First-principles data

Task: estimate the r2SCAN+rVV10 result for cubic CaO(100) with a cubic Ca₃PN(100) overlayer.
Answer: work of interfacial separation 0.903 J m⁻², shortest interatomic distance across the interface 2.31 Å and interfacial dipole 0.619 eV

Task: estimate the r2SCAN result for potassium hexafluorobismuthate (KBiF₆) (space group Ia3̄, no. 206).
Answer: distance to the convex hull 0.0 meV atom⁻¹, E_coh 3.44 eV/atom, density ρ 4.38 g/cc and heat of formation with spin-orbit effects included -2.319 eV/atom

Task: estimate the r2SCAN+rVV10 result for Sr₂CaTe₃ (space group P3̄m1, no. 164) (T = 600 K).
Answer: median free path of the heat carriers 13 nm, median group velocity v_g of the heat carriers 1.8 km/s and median τ_ph (heat carriers) 6.9 ps

Task: estimate the r2SCAN+SOC result for Cr₂IrB₂ (space group Immm, no. 71).
Answer: Cr orbital moment for magnetization along the a axis 0.054 Bohr magnetons, B orbital moment for magnetization along the a axis -0.001 Bohr magnetons, μ_orb of Ir (spins ∥ b) -0.012 Bohr magnetons and μ_orb of B (spins ∥ b) -0.004 Bohr magnetons

Q: What does r2SCAN+U give for BeMoF₅ (space group C2/c, no. 15)?
A: The average Bader volume of Be is 1.3 Å³, the average Bader volume of Mo is 13.0 Å³ and the average Bader volume of F is 15.7 Å³.

Task: estimate the r2SCAN result for the 121Sb Mössbauer effect in GaTiSbO₆ (space group P4₂nm, no. 102).
Answer: chemical isomer shift of antimony with respect to InSb 8.33 mm/s, signed quadrupole coupling constant (QCC) of Sb 1.97 mm/s, electric field gradient V_zz at Sb -4.50 ×10²¹ V/m² and η_Q(Sb) 0.20

Task: estimate the HSE06+SOC result for hole carriers in K₄BeAs₂ (space group R3̄m, no. 166) (remark: The holes are so heavy that they may hop rather than move in bands, which the calculation assumes).
Answer: Seebeck coefficient α for a doping density of 1e+18/cm³ at 300 K 768 μV K⁻¹, Seebeck coefficient α for a doping density of 1e+19/cm³ at 300 K 570 μV K⁻¹, Seebeck coefficient α for a doping density of 1e+20/cm³ at 300 K 374 μV K⁻¹ and Seebeck coefficient α for a doping density of 1e+21/cm³ at 300 K 185 μV K⁻¹

Task: estimate the r2SCAN+U result for MgCoF4 (space group I-42m).
Answer: average volume per atom 10.7 Å³/atom

Task: estimate the r2SCAN result for AuAsOS (space group P2₁, no. 4).
Answer: Pugh's ratio B/G 1.85, longitudinal sound velocity 2.08 km/s, transverse wave speed c_T 1.17 km/s, mean sound velocity v_m 1.30 km/s, characteristic Debye temperature Θ 136 K and minimum lattice thermal conductivity 0.30 W m-1 K-1

Q: What does HSE06+SOC give for electrons as charge carriers in ordered Ba₀.₅Ca₀.₅Ga₂O₄ (space group Imm2, no. 44)?
A: The highest power factor normalised by the relaxation time at 300 K is 2.5 ×10¹⁰ W/(m K² s), the highest power factor normalised by the relaxation time at 600 K is 7.0 ×10¹⁰ W/(m K² s) and the highest power factor normalised by the relaxation time at 900 K is 13 ×10¹⁰ W/(m K² s).

Q: What does r2SCAN+SOC give for electrons in BaGa2As2O7 (space group R32)?
A: The Seebeck coefficient α for a doping density of 1e+18/cm³ at 300 K is -671 μV K⁻¹, the Seebeck coefficient α for a doping density of 1e+19/cm³ at 300 K is -472 μV K⁻¹, the Seebeck coefficient α for a doping density of 1e+20/cm³ at 300 K is -275 μV K⁻¹ and the Seebeck coefficient α for a doping density of 1e+21/cm³ at 300 K is -88 μV K⁻¹.

Task: estimate the HSE06 result for Dy2O3 (space group Ia-3).
Answer: ion-clamped dielectric constant 3.59, optical refractive index 1.90, optical birefringence 0.000, below-bandgap Fresnel reflectance 0.096 and optical polarizability 8.23 Å³ per formula unit
When it is measured, the refractive index is 1.9757 (single crystal, at 589.3 nm, small-prism refractometry). When Dy2O3 (Ia-3) is measured, the electronic permittivity is 3.42 (optical region, evaporated thin film).

Task: estimate the r2SCAN+rVV10 with HSE06 band edges result for 1L-HfS₃/1L-HfS₂ (remark: this method failed a lab check: barrier for holes).
Answer: valence band offset (HfS₂ relative to HfS₃) -0.301 eV

Task: estimate the r2SCAN result for HfTaFe₂ (space group P4/mmm, no. 123).
Answer: unscreened plasma energy of the conduction electrons 4.08 eV, first (lowest) plasmon energy 20.31 eV, solar-weighted absorptance of an optically thick sample 44 %, daylight transmission at 10 nm thickness 18 %, energy width ΔE of the hyperbolic window 0.00 eV and mean interband ε″ (800–2500 nm) 28

Task: estimate the r2SCAN result for BaZn2In9 (space group P6/mmm).
Answer: reflectance at 450 nm 81 %, reflectance at 550 nm 80 %, reflectance at 633 nm 80 % and reflectance at 650 nm 81 %

Q: What does r2SCAN with HSE06 band edges give for an Oᵢ center in barium borophosphate (BaBPO₅) (space group P3₂21, no. 154)?
A: The zero-phonon line (ZPL) for electron capture at q = 0 is 4.40 eV and the reorganisation energy λ for electron capture by a centre of charge 0 is 4.85 eV.

Task: estimate the r2SCAN+rVV10 result for orthorhombic KCuO₂(110) with a hexagonal MoP(0001) overlayer.
Answer: shortest interatomic distance across the interface 2.08 Å and interfacial dipole 1.60 eV

Task: estimate the rev-vdW-DF2 result for rhombohedral antimony ([112̄0], [0001] shear strain component = +1.5%).
Answer: strain energy E_s 0.676 meV atom⁻¹ and shear stress 0.478 GPa

Q: What does r2SCAN give for YCu₄Ge₂ (space group Cmmm, no. 65)?
A: The electric field gradient V_zz at Y is 0.79 ×10²¹ V/m², the η_Q(Y) is 0.88, the electric field gradient V_zz at Ge is 9.17 ×10²¹ V/m², the η_Q(Ge) is 0.01, the absolute value of the nuclear quadrupole coupling constant of germanium is 43.5 MHz and the maximum germanium nuclear quadrupole resonance (NQR) frequency is 7.25 MHz.

Q: What does r2SCAN give for TlRu(SO₄)₂ (space group C2/m, no. 12)?
A: The magnetic moment per atom is 0.00 μ_B/atom.

Q: What does r2SCAN+rVV10 give for vacancy-ordered double perovskite cesium hexachlorotechnetate (space group Fm3̄m, no. 225) (T = 300 K)?
A: The κ_ph is 0.93 W m-1 K-1, the isotopically pure lattice thermal conductivity is 0.94 W m-1 K-1, the κ_ph with boundary scattering for 100 nm grains is 0.75 W m-1 K-1, the lattice contribution to the thermal diffusivity is 0.70 mm²/s, the constant-volume heat capacity is 1.34 MJ/(m³ K) and the anharmonic phonon line width in % of frequency (heat-capacity-weighted average) is 4.6.

Q: What does PBEsol give for alpha-molybdenum monoboride?
A: The E_f is -0.57 eV/atom.
Measurements on it find a formation enthalpy of -103.9 kJ/mol, or -0.5384 eV/atom (powder, 298 K).

Q: What does r2SCAN give for Y₃Co₂Ga₃ (space group Cmcm, no. 63)?
A: The partial DOS of Y 4d states at E_F per eV and Y atom is 0.57, the partial DOS of Co 3d states at E_F per eV and Co atom is 0.54, the partial DOS of Ga 4s states at E_F per eV and Ga atom is 0.029 and the partial DOS of Ga 4p states at E_F per eV and Ga atom is 0.35.

Q: What does r2SCAN+rVV10 with HSE06 band edges give for rhombohedral Al₂O₃(0001) with a hexagonal Ta₄AlC₃(0001) overlayer (remark: this method failed a lab check: a barrier's change between two metals on one substrate)?
A: The φ_Bn is 4.18 eV and the φ_Bp is 4.01 eV.

Task: estimate the r2SCAN result for NbPdSi (space group Pnma, no. 62).
Answer: highest phonon energy ħω_max 48 meV

Task: estimate the isotropic Eliashberg theory in r2SCAN result for Zr₃O₄ (space group P4̄m2, no. 115).
Answer: superconducting T_c within the isotropic approximation to Eliashberg theory 1.3 K

Task: estimate the r2SCAN result for NiRh₂Ir (space group P4mm, no. 99).
Answer: saturation magnetization 0.14 T and electron spin polarisation at ε_F -12 %

Q: What does r2SCAN+U give for Li₄Fe₃V₃W₂O₁₆ (space group P1, no. 1)?
A: The average volume per atom is 10.5 Å³/atom.

Q: What does r2SCAN give for Ba₂MgAl₂ (space group C2/m, no. 12)?
A: The reflectance at 450 nm is 53 %, the reflectance at 550 nm is 52 %, the reflectance at 633 nm is 50 % and the reflectance at 650 nm is 49 %.

Task: estimate the r2SCAN+rVV10 result for In(101) on Ta-ended Ta2N(10−11) (ε-Fe2N structure).
Answer: work of separation (WoS) 3.12 J m⁻², work of adhesion W_ad (at most 2γ_metal) 1.03 J m⁻², wetting angle θ 0 degrees and interface spacing 1.53 Å

Q: What does r2SCAN give for Cu₅In₂S₇ (space group C2, no. 5)?
A: The average net Bader charge per Cu atom is 0.62 e, the average net Bader charge per In atom is 1.31 e and the average net Bader charge per S atom is -0.81 e.

Q: What does vdW-DF3-opt2 give for TaV2C (space group Cmcm)?
A: The electronic DOS in a window of about ±0.2 eV centered on the Fermi energy is 0.446 states/eV per atom.